Computed values

1. MnFe in P-6m2: DFT (PBEsol) entropy at 298.15 K 48.40 J/(mol K)
2. CaInN in P4/nmm: PET-OMAD-S (machine-learned potential) entropy at 298.15 K 87.27 J/(mol K)
3. AlRhF₆ in R-3: DFT (PBEsol) entropy at 298.15 K 148.48 J/(mol K), long-wavelength refractive index (mean over directions) 1.719
4. D019 YMg₃ in P6₃/mmc: r2SCAN meta-GGA entropy at 298.15 K 132.60 J/(mol K)
5. NaCaP in P-62m: PET-OMAD-S (machine-learned potential) entropy at 298.15 K 91.92 J/(mol K)
6. LaAg₂Al₃ in P6/mmm: r2SCAN meta-GGA entropy at 298.15 K 204.84 J/(mol K)
7. WC-type NbN, at 2.5 GPa: DFT (PBEsol) entropy at 298.15 K 27.64 J/(mol K); vs lab value: NbN (phase not stated) at ambient pressure: standard entropy = 34.5 J/(mol K) (298 K)
8. Ti2MoNi in P4/mmm: DFT (PBEsol) entropy at 298.15 K 122.44 J/(mol K)
9. hcp Sr in P63/mmc: r2SCAN meta-GGA entropy at 298.15 K 55.09 J/(mol K); vs lab value: Sr (Fm-3m): standard entropy = 55 J/(mol K) (298.15 K, evaluated compilation)
10. MoGeSi in I4mm: DFT (PBEsol) entropy at 298.15 K 72.63 J/(mol K)
11. TiSiC₂ in P6₃mc: r2SCAN meta-GGA entropy at 298.15 K 49.68 J/(mol K)
12. RhB in P-6m2: r2SCAN meta-GGA entropy at 298.15 K 40.46 J/(mol K)
13. RuAl₂ in I4/mmm: r2SCAN meta-GGA entropy at 298.15 K 64.08 J/(mol K)
14. MoAs in P-6m2: r2SCAN meta-GGA entropy at 298.15 K 54.18 J/(mol K)
15. Sc2O2Te in P-3m1: DFT (PBEsol) entropy at 298.15 K 116.45 J/(mol K)
16. hcp Ir: r2SCAN meta-GGA entropy at 298.15 K 37.85 J/(mol K); vs lab value: Ir (fcc, Fm-3m): standard entropy = 35.48 J/(mol K) (298.15 K)
17. MoPt in P4/mmm: r2SCAN meta-GGA entropy at 298.15 K 73.56 J/(mol K)
18. MgLaAuP2 in P3m1: r2SCAN meta-GGA entropy at 298.15 K 171.45 J/(mol K)
19. Ru: r2SCAN meta-GGA entropy at 298.15 K 28.02 J/(mol K); vs lab value: standard entropy = 6.839 cal/(mol K) (298.15 K)
20. RbLiSe in P4/nmm: DFT (PBEsol) entropy at 298.15 K 113.22 J/(mol K)
21. GaSiP in R3m: r2SCAN meta-GGA entropy at 298.15 K 68.67 J/(mol K)
22. CaCrO₄ in I4₁/amd: PET-OMAD-S (machine-learned potential) entropy at 298.15 K 122.16 J/(mol K); vs lab value: standard entropy = 134 J/(mol K) (single crystal, 298 K)
23. ordered Ge₀.₅Si₀.₅C in R3m: PET-OMAD-S (machine-learned potential) entropy at 298.15 K 22.78 J/(mol K)
24. PbMgSeTe in R3m: DFT (PBEsol) entropy at 298.15 K 178.60 J/(mol K)
25. delta1-MoN: PET-OMAD-S (machine-learned potential) entropy at 298.15 K 37.90 J/(mol K)
26. GaAlN2 in R3m: DFT (PBEsol) entropy at 298.15 K 52.44 J/(mol K)
27. SrMg₂N₂ in P-3m1: DFT (PBEsol) entropy at 298.15 K 100.15 J/(mol K)
28. MgLuNO in P4/mmm: PET-OMAD-S (machine-learned potential) entropy at 298.15 K 82.56 J/(mol K)
29. InScO₃ in P6₃/mmc: PET-OMAD-S (machine-learned potential) entropy at 298.15 K 99.25 J/(mol K)
30. PdAg in P-6m2: DFT (PBEsol) entropy at 298.15 K 75.42 J/(mol K)
31. WMo₂Ta in P4/mmm: DFT (PBEsol) entropy at 298.15 K 121.80 J/(mol K)
32. BaS in P63/mmc: r2SCAN meta-GGA entropy at 298.15 K 78.24 J/(mol K); vs lab value: BaS (Fm-3m): standard entropy = 78.2 J/(mol K) (298.15 K, evaluated compilation)